We ran r2SCAN on Ca3ZrTi2(BO3)6 in P-3 and found that its average volume per atom is 10.7 A^3/atom.
Measurements on BaCoF4 (Cmc21) find a volume of 15.11 Å³/atom (296 K, diffraction). We ran HSEsol on BaCoF4 in Cmc2_1, No. 36 and found that its average volume per atom is 14.6 A^3/atom.
We ran PBEsol on LaCr2Si2 in I4/mmm, No. 139 (remark: not the ground state) and found that its average volume per atom is 17.4 A^3/atom.
In the lab, HfPt (Pm-3m) shows a volume of 16.85 Å³/atom (diffraction). We ran r2SCAN on B2 HfPt in Pm-3m, No. 221 and found that its average volume per atom is 18.2 A^3/atom.
When LaY3Ag4 in P4/mmm, No. 123 is calculated with r2SCAN, the average volume per atom is 24.7 A^3/atom.
We ran r2SCAN on Y3Ni8Cu in R3m and found that its average volume per atom is 14.2 A^3/atom.
When NdCo9Si2 in I4_1/amd, No. 141 is calculated with r2SCAN, the average volume per atom is 12.5 A^3/atom.
Measurements on W (Im-3m) find a volume of 15.85 Å³/atom (298 K, diffraction). We ran PET-OMAD-S (machine-learned potential) on W in Im-3m and found that its average volume per atom is 15.7 A^3/atom.
When TiNiPt6 in P4/mmm, No. 123 is calculated with r2SCAN, the average volume per atom is 14.7 A^3/atom.
We ran r2SCAN on RuZnSn in I4/mmm and found that its average volume per atom is 16.7 A^3/atom.
Experiment gives MnB2 (P6/mmm) a volume of 7.92 Å³/atom (diffraction). We ran r2SCAN on MnB2 in P6/mmm (remark: not the ground state; doubtful) and found that its average volume per atom is 8.0 A^3/atom.
We ran PET-OMAD-S (machine-learned potential) on In3Ga3PSb5 in Pmm2, No. 25 and found that its average volume per atom is 23.7 A^3/atom.
When Tl2CaTa2O7 in C2/m is calculated with r2SCAN+rVV10, the average volume per atom is 14.6 A^3/atom.
We ran r2SCAN on Cs2Zn2F7 in Cmmm, No. 65 and found that its average volume per atom is 17.8 A^3/atom.
We ran r2SCAN on TiMnIrGe in F-43m, No. 216 and found that its average volume per atom is 13.3 A^3/atom.
We ran r2SCAN on CaRh2Al8 in Pbam and found that its average volume per atom is 17.2 A^3/atom.
We ran HSE06 on In2SbP in P-4m2, No. 115 and found that its average volume per atom is 30.1 A^3/atom.
We ran r2SCAN on HgBe3S2Se2 in Pmm2, No. 25 ((001)-plane biaxial strain: +1.6%) and found that its average volume per atom is 18.6 A^3/atom.
As measured, SnS (Pnma) has a volume of 24.31 Å³/atom (diffraction). When SnS in Pmn21 is calculated with r2SCAN+rVV10, the average volume per atom is 24.1 A^3/atom.
When Sr4Te3Se in P2/c, No. 13 is calculated with r2SCAN+rVV10, the average volume per atom is 35.4 A^3/atom.
When TiZnIn2 in P4/mmm, No. 123 is calculated with HSE06, the average volume per atom is 18.6 A^3/atom.
We ran r2SCAN on Y3Ni2Ru in P4/mmm, No. 123 and found that its average volume per atom is 19.3 A^3/atom.
When Na2VOF5 in P1, No. 1 is calculated with r2SCAN, the average volume per atom is 15.5 A^3/atom.
Experimentally, unstrained GeBi2Te4 (R-3m) has a volume of 29.61 Å³/atom (diffraction). We ran rVV10 on GeBi2Te4 in R-3m, No. 166 (under uniaxial strain of +1.5% in the [1-100] direction) and found that its average volume per atom is 34.1 A^3/atom.
When Sc2TiN3 in I4/mmm is calculated with SevenNet-l3i5 (machine-learned potential), the average volume per atom is 10.8 A^3/atom.
We ran r2SCAN on HfZr2VN4 in Cm and found that its average volume per atom is 11.3 A^3/atom.
When ZrCoNiSn in F-43m, No. 216 is calculated with r2SCAN, the average volume per atom is 15.2 A^3/atom.
We ran r2SCAN on Y3Ti2Al9 in Immm, No. 71 and found that its average volume per atom is 19.7 A^3/atom.
When KBaPuO4 in I4mm is calculated with r2SCAN, the average volume per atom is 18.0 A^3/atom.
We ran PBEsol on Sr2SiGeO6 in P4/mmm, No. 123 ((1+1) SL) and found that its average volume per atom is 10.4 A^3/atom.
We ran r2SCAN on SrTbIr4 in R-3m and found that its average volume per atom is 18.5 A^3/atom.
We ran r2SCAN on ZnCr5S8 in I-4m2 and found that its average volume per atom is 18.0 A^3/atom.